Computed values

With r²SCAN+rVV10, we obtain for C26H24CoN2O12 (P-1) an average electron effective mass of 7.90 mₑ. Calculations on ScNiGa2 (Cmcm) with r2SCAN meta-GGA yield an rms displacement u_rms of Sc along [100] at T = 298 K of 0.079 angstrom, a root mean square displacement (RMSD) of Sc along the crystallographic b axis at 298 K of 0.077 angstrom, an rms displacement of Sc along c at 298 K of 0.084 angstrom, an rms displacement u_rms of Ni along [100] at T = 298 K of 0.071 angstrom, a root mean square displacement (RMSD) of Ni along the crystallographic b axis at 298 K of 0.078 angstrom and an rms displacement of Ni along c at 298 K of 0.081 angstrom. With r2SCAN meta-GGA, we obtain for Pd5Ag7 (C2/m) a CIELAB lightness L* of 80, a colour parameter a* of 0.00, a CIELAB b* of 4 and a chroma in the CIE L*a*b* colour space of 4. Calculations on Ga2SSe2 (I41md) with PET-OMat-S (machine-learned potential) yield a Voigt–Reuss–Hill shear modulus of 16.96 GPa, a VRH Young's modulus of 41.92 GPa, an elastic modulus C11 of 64.12 GPa, an elastic modulus C12 of 15.03 GPa, an elastic modulus C13 of 10.33 GPa and an elastic modulus C33 of 43.49 GPa. Calculations on Tl3Mn2UTe6 (C2/m) with r²SCAN+rVV10 yield a cell volume per atom of 31.1 Å3/atom. Calculations on Ru3Al2B2 (Cmmm) with r2SCAN meta-GGA yield a maximum phonon energy of 100 meV. Calculations on the LaScO3/Sr0.5Pb0.5Sn0.5Ti0.5O3 heterojunction, (001) orientation, at the in-plane lattice constant of PbTiO3 with a dielectric-dependent hybrid + SOC (remark: this method failed a lab check: barrier for electrons) yield an electron barrier from the first layer into the second layer of -1.747 eV. Calculations on ScMg3Zr2 (C2/m) with r2SCAN meta-GGA yield a ρ × λ (worst axis) of 26.2 ×10⁻¹⁶ Ω m². Calculations on Sc3InS6 (I41/amd) (temperature: 300) with Boltzmann equation in r²SCAN yield an average κ_L at 300 K (BTE, r2SCAN) of 6.26 W/m-K, a lattice contribution to the thermal conductivity along the least conducting axis at 300 K, calculated by solving the BTE with the r²SCAN functional of 5.87 W/m-K, a highest-to-lowest directional ratio of lattice thermal conductivity κ_l at 300 K obtained by solving the BTE with r2SCAN force constants of 1.10, a r2SCAN BTE mode-averaged phonon linewidth normalized by frequency at 300 K of 1.13 % and a relative coherence contribution to the lattice thermal conductivity at 300 K (BTE, r2SCAN) of 5.46 %. Calculations on monolayer ZrNCl on TaN(100) with r²SCAN+rVV10 yield an unrelaxed work of adhesion of 1.284 J m⁻², an interfacial spacing of 2.639 angstrom, a WF of the contact of 3.044 eV and a ΔE_vac on adding the sheet of 1.450 eV. Calculations on Au2PdAl (P4/mmm) with r2SCAN meta-GGA yield a distance between the nearest gold and aluminum atoms of 2.82 angstrom and a distance between the nearest gold and palladium atoms of 2.82 angstrom. Calculations on the (110) surface plane of HgZnSSe (P2221) (slab thickness = 12.2 Å) with HISS yield a computed direct band gap of 2.280 eV. With r²SCAN+rVV10, we obtain for BiAlS (C2/m) an E_f of -0.63 eV atom⁻¹. With AM05, we obtain for trirutile-type MgBi2O6 (uniaxial [001] strain of +2%) a cell volume per atom of 13.0 Å3/atom. With r²SCAN+rVV10, we obtain for (Sn0.8Ge0.2)O2 glass (remark: a learned potential made the glass) a density of 6.23 g cm⁻³. With r2SCAN meta-GGA, we obtain for magnesium fluoride (MgF2) (Pa-3) a highest phonon frequency ω_max of 608 1/cm, a maximum ω_LO(Γ) of 608 1/cm, an average phonon frequency of 321 1/cm, a Debye temp. (from avg. phonon frequency) of 616 K, a largest phonon band gap of 0 1/cm and a vibrational energy at 0 K of 59.7 meV atom⁻¹. Measurements on MgF2 (P42/mnm) find a Debye temperature of 626 K (single crystal, 173 K, from elastic constants). With HSE06 + SOC, we obtain for holes in Ag2MgSiSe4 (I-42m) a Seebeck coefficient (1e+18 cm⁻³ doping, 600 K) of 698 μV/K, a Seebeck coefficient (1e+19 cm⁻³ doping, 600 K) of 500 μV/K, a Seebeck coefficient (1e+20 cm⁻³ doping, 600 K) of 305 μV/K and a Seebeck coefficient (1e+21 cm⁻³ doping, 600 K) of 128 μV/K. Calculations on Y2Rh2Si (C2/c) with r2SCAN meta-GGA yield a second-order elastic constant C46 of 11.9 GPa. With r2SCAN meta-GGA, we obtain for ZnCr2Se2S2 (F-43m) a computed E_gap of 1.35 eV. Calculations on zirconium silicate (ZrSiO4) (I41/amd) (at the r2SCAN geometry) with LAK yield a computed E_gap of 5.34 eV. In the lab, it shows a band gap of 6.5 eV (body-centred tetragonal, approximate experimental value). Calculations on Ni2CuSb (Fm-3m) with r2SCAN meta-GGA yield a bulk modulus of 169 GPa. With HSE06 hybrid DFT, we obtain for RuCo2NiPtAl5 (Amm2) a computed E_gap of 0.00 eV. Calculations on VNbWC3 (I4mm) with DFT (PBEsol) yield an elastic modulus C33 of 686.6 GPa, an elastic modulus C44 of 157.3 GPa, a Voigt-Reuss-Hill Poisson ratio ν_VRH of 0.241, a longitudinal sound velocity v_l (polycrystalline) of 7.788 km s⁻¹, a S-wave velocity of the polycrystalline material of 4.548 km s⁻¹ and a Debye temperature (elastic) of 694.9 K. Calculations on MnIr4Al5 (P4/mmm) with r2SCAN meta-GGA yield a bulk modulus of 197 GPa.